First-principles data

the Y-Tc compound Y$_3$Tc (space group Pnma, no. 62) was studied in PBEsol, quasi-harmonic to first order, at constant pressure, with the electrons' part, if any, where its PBEsol specific heat at constant pressure at 300 K equals 100.0 J/(mol K).

SrZn2As2 (space group P-3m1) was studied in PET-OMAD-S (machine-learned potential), where its min. optical phonon freq. at Γ (imag. as negative) equals 69.15 cm⁻¹, its average linear thermal expansion coefficient at 300 K equals 15.73 10⁻⁶/K, its in-plane (⊥ c) coefficient of linear thermal expansion at 300 K equals 14.72 10⁻⁶/K, its linear thermal expansion coefficient parallel to the c axis at 300 K equals 17.75 10⁻⁶/K, its overall Grueneisen parameter (T = 300 K) equals 1.489 and its molar heat capacity at constant pressure and 300 K equals 122.35 J/(mol K).

Within PBEsol, quasi-harmonic to first order, at constant pressure, ZrTa (space group P4/nmm) is found to have a PBEsol specific heat at constant pressure at 300 K of 50.8 J/(mol K).

zirconium copper phosphide (ZrCu$_2$P$_2$) (space group P$\bar{3}$m1, no. 164) was studied in PET-MAD, by thermodynamic integration, where its m.p. (universal ML force field) equals 1753 K, its ΔH$_{fus}$ (uMLIP) equals 123.0 kJ/mol and its solid-to-liquid volume change predicted by a foundation-model potential equals 3.4 %.

YAgSb2 (space group P4/nmm) was studied in PET-OMAD-S (machine-learned potential), where its min. optical phonon freq. at Γ (imag. as negative) equals 56.29 cm⁻¹, its average linear thermal expansion coefficient at 300 K equals 16.53 10⁻⁶/K, its overall Grueneisen parameter (T = 300 K) equals 1.988, its molar heat capacity at constant pressure and 300 K equals 100.16 J/(mol K) and its S at 298.15 K equals 171.68 J/(mol K).

Within DFT (PBEsol), rock salt CaTe is found to have an average linear thermal expansion coefficient at 300 K of 15.57 10⁻⁶/K, an overall Grueneisen parameter (T = 300 K) of 1.478, a molar heat capacity at constant pressure and 300 K of 49.22 J/(mol K) and a S at 298.15 K of 80.74 J/(mol K). Experiment gives it a standard entropy of 80.8 J/(mol K) (B1, 298.15 K).

Within PET-OMAD-S (machine-learned potential), AlScIn2N4 (space group R-3m) is found to have a S at 298.15 K of 152.40 J/(mol K).

Pb (space group Fm-3m) was studied in DFT (PBEsol), where its average linear thermal expansion coefficient at 300 K equals 22.74 10⁻⁶/K, its overall Grueneisen parameter (T = 300 K) equals 2.348, its molar heat capacity at constant pressure and 300 K equals 26.34 J/(mol K) and its S at 298.15 K equals 62.03 J/(mol K). Experiment gives it a linear thermal expansion coefficient of 29.3 10⁻⁶/K (sheet and pipe), a Grüneisen parameter of 2.8, a heat capacity of 26.5 J/(mol K) (293 to 373 K) and a standard entropy of 64.81 J/(mol K) (cubic, 298 K).

niningerite (MgS) was studied in PET-OMAD-S (machine-learned potential), where its average linear thermal expansion coefficient at 300 K equals 19.33 10⁻⁶/K, its overall Grueneisen parameter (T = 300 K) equals 1.933, its molar heat capacity at constant pressure and 300 K equals 46.64 J/(mol K) and its S at 298.15 K equals 50.96 J/(mol K). In the lab, it shows a linear thermal expansion coefficient of 14.6 10⁻⁶/K (cubic), a heat capacity of 45.6 J/(mol K) (298.15 K, evaluated compilation) and a standard entropy of 50.33 J/(mol K) (298.15 K).

Within PBEsol+DMFT at 600 K with J = 0.44 eV and a fixed double counting, paramagnetic, CoS2 (space group Pa-3) (j: 0.44, double counting: fixed, kelvin: 600) is found to have a gap in the paramagnetic DMFT spectral function of 0.0 eV, a ratio of the DMFT effective mass to the band mass of 2.0, a γ per formula unit (DMFT) of 13.5 mJ/(mol K²), a largest PM-state long-lived site magnetic moment along one axis calculated with DMFT of 0.6 μB and a largest equal-time local moment ⟨m_z²⟩^(1/2) from dynamical mean-field theory (DMFT) of 1.38 μB. Measurements on CoS2 (Pa-3) find a band gap of 0 eV (a metal, no gap) and a Sommerfeld coefficient of 21 mJ/(mol K²) (ferromagnetic state).

L12 TaCo$_3$ (space group Pm$\bar{3}$m, no. 221) was studied in a learned potential, harmonic, on a structure that the potential relaxed and DFT didn't, where its ω$_{upper}$/ω$_{lower}$ of the lowest phonon gap (MLIP, 1 if none) equals 1, its ZPE (MLIP) equals 37.8 meV/atom and its MLIP vibrational entropy S$_{vib}$ at 298 K equals 111.2 J/(mol K).

SrZnPH (space group P4/nmm, no. 129) was studied in r2SCAN, harmonic, where its harmonic vibrational entropy at 298 K from r2SCAN equals 104.8 J/(mol K), its r2SCAN minimum phonon frequency ω$_{min}$ over cell-doubling modes (< 0 if imaginary) equals 50 cm⁻¹, its r2SCAN maximum zone-center phonon frequency without the nonanalytic correction equals 942 cm⁻¹, its mean phonon wavenumber at the r²SCAN level equals 344 cm⁻¹, its DFT-r2SCAN zero point energy equals 64.0 meV/atom and its r²SCAN minimum phonon frequency (negative if imaginary, otherwise set to 0) equals 0 cm⁻¹.

Within r2SCAN, harmonic, at constant volume, potassium tin fluoride (K$_2$SnF$_6$) (space group P31c, no. 159) is found to have a harmonic heat capacity C$_V$ at 298 K (r2SCAN) of 195.3 J/(mol K).

cesium lead indium oxide (CsPb$_2$InO$_6$) (space group C2/m, no. 12) was studied in PBEsol, harmonic, where its ratio of upper to lower edge frequency of the lowest phonon band gap (PBEsol, 1 if no gap) equals 1.38, its E$_{ZPE}$ from PBEsol phonons equals 51.1 meV/atom and its PBEsol vibrational entropy S$_{vib}$ at 298 K equals 273 J/(mol K).

Within PBEsol, quasi-harmonic to first order, at constant pressure, baddeleyite-type TaON is found to have a PBEsol specific heat at constant pressure at 300 K of 53.4 J/(mol K).

rock-salt InP (space group Fm-3m) was studied in DFT (PBEsol), where its average linear thermal expansion coefficient at 300 K equals 16.18 10⁻⁶/K, its overall Grueneisen parameter (T = 300 K) equals 2.101, its molar heat capacity at constant pressure and 300 K equals 49.70 J/(mol K) and its S at 298.15 K equals 74.22 J/(mol K). In experiments on InP (F-43m), the linear thermal expansion coefficient is 4.75 10⁻⁶/K (288 to 923 K), the Grüneisen parameter is 0.6 (high-temperature value, thermal expansion) and the standard entropy is 59.8 J/(mol K) (298.15 K, evaluated compilation). In experiments on InP (cubic, F-43m), the heat capacity is 45.44 J/(mol K).